Computed values

We ran r2SCAN + SOC on conduction-band electrons in orthorhombic AuYTe2 (space group Amm2, #38) (remark: The undoped crystal's own electrons and holes change the coefficient by 10 μV/K or more up to 10²¹ per cm³ at 300 K, up to 10²¹ at 600 K and up to 10²¹ at 900 K, and the second set's often at heavier doping and lower temperature too. Those values hang on the overlap, and on giving electrons and holes the same relaxation time. r2SCAN can close a real gap. HSE06 gives these bands no gap) and found that its Seebeck coefficient at 300 K (doping 1e+18 per cm³) is -1 μV/K, its Seebeck coefficient at 300 K (doping 1e+19 per cm³) is -1 μV/K, its Seebeck coefficient at 300 K (doping 1e+20 per cm³) is -1 μV/K and its Seebeck coefficient at 300 K (doping 1e+21 per cm³) is 0 μV/K.

We ran DFT-LDA on trigonal PS2 (space group P-3m1, #164) and found that its density of states within about 0.2 eV of the Fermi level is 0.330 states/eV per atom, its mean Fermi velocity is 6.462 10⁵ m/s, its shear modulus (Hill average) is 29.70 GPa, its Young's modulus (Hill average) is 75.55 GPa, its elastic constant C11 is 178.6 GPa and its elastic constant C12 is 71.82 GPa.

When low-temperature GeS2 (space group Fdd2, #43) is calculated with r2SCAN and r2SCAN+rVV10 (remark: signs depend on the cell's orientation), the electrons' part of the Pockels coefficient (r51) is -2.52 pm/V, the electrons' part of the Pockels coefficient (r13) is -2.19 pm/V, the electrons' part of the Pockels coefficient (r33) is -1.62 pm/V, the electrons' part of the Pockels coefficient (r42) is 1.38 pm/V and the electrons' part of the Pockels coefficient (r23) is 1.15 pm/V.

As measured, CsCeCdSe3 (Cmcm) has a = 4.388, b = 15.758, c = 11.424 Å (153 K, diffraction, on the paper's own axes). We ran r2SCANh on CsCeCdSe3 (space group Cmcm) and found that its lattice constant a is 4.427 Å, its lattice constant b is 16.016 Å and its lattice constant c is 11.526 Å.

When monoclinic FeV4Ti (space group C2/m, #12) is calculated with r²SCAN, the states at the Fermi level is 0.76 per eV per atom.

We ran HSE on Te_Si at the Sc3Si5(11-20)/Si(001) interface (at a coverage of 1.12 × 10¹⁴ atoms cm⁻²) (remark: a lone dopant may differ; an idealized interface; the same calculation in r2SCAN failed its lab check) and found that its electron barrier is 0.16 eV and its hole barrier is 0.99 eV.

We ran HSE on orthorhombic ScAsSe (space group Pnma, #62) and found that its computed band gap is 0.42 eV.

When holes in monoclinic Ba3Si2As4 (space group C2/c, #15) is calculated with HSE06 + SOC, the Seebeck coefficient at 300 K (doping 1e+18 per cm³) is 630 μV/K, the Seebeck coefficient at 300 K (doping 1e+19 per cm³) is 432 μV/K, the Seebeck coefficient at 300 K (doping 1e+20 per cm³) is 239 μV/K and the Seebeck coefficient at 300 K (doping 1e+21 per cm³) is 72 μV/K.

When monoclinic C12H32CaO19 (space group C2, #5) is calculated with r2SCAN+rVV10, the computed least direct gap is 5.27 eV.

We ran r²SCAN on orthorhombic RhNi2Ca2Ge2 (space group Pmma, #51) and found that its plasma frequency is 2.39 eV, its rms Fermi velocity is 2.89 ×10⁵ m/s, its resistivity times mean free path is 26.1 ×10⁻¹⁶ Ω m², its lowest plasma frequency is 1.32 eV, its highest plasma frequency is 3.27 eV and its resistivity times mean free path along best axis is 14.9 ×10⁻¹⁶ Ω m².

When hexagonal TaCuS2 (space group P63/mmc, #194) is calculated with r²SCAN, the plasma frequency is 0.38 eV, the rms Fermi velocity is 2.01 ×10⁵ m/s, the resistivity times mean free path is 752 ×10⁻¹⁶ Ω m², the lowest plasma frequency is 0.35 eV, the highest plasma frequency is 0.39 eV and the resistivity times mean free path along best axis is 666 ×10⁻¹⁶ Ω m².

We ran HSE on H_{i} in La2Hf2O7 glass (⟨…⟩ over sites) (remark: this method missed its lab check; a learned potential made the glass; only 3 of 6 sites gave a value) and found that its vertical level above valence band (charge 0 to +1) is 3.40 eV and its vertical level below conduction band (charge 0 to +1) is 1.95 eV.

We ran r²SCAN on stannite-type FeCu2GeSe4(101) surface (terminated by a half-occupied layer of Ge, with Se beneath) and found that its surface energy is 0.63 J/m².

When monoclinic BiLaCaSrO6 (space group Pc, #7) is calculated with r2SCAN+rVV10, the formation energy is -2.71 eV per atom.

When rhombohedral MoVSc2C4 (space group R-3m, #166) is calculated with r²SCAN, the formation energy is -0.54 eV per atom.

When stannite-type InMn2CuSe4 (+1% [110] uniaxial strain, lateral dimensions fixed) is calculated with LC-ωPBE, the magnetic moment is 0.00 μB per atom.